First-principles data

At the PBEsol level, zinc-blende CdS [F-43m] (+2.4% uniaxial strain along [111]) shows a volume of 25.0 Å³ per atom. In experiments on unstrained CdS (F-43m), the volume is 24.81 Å³/atom (diffraction).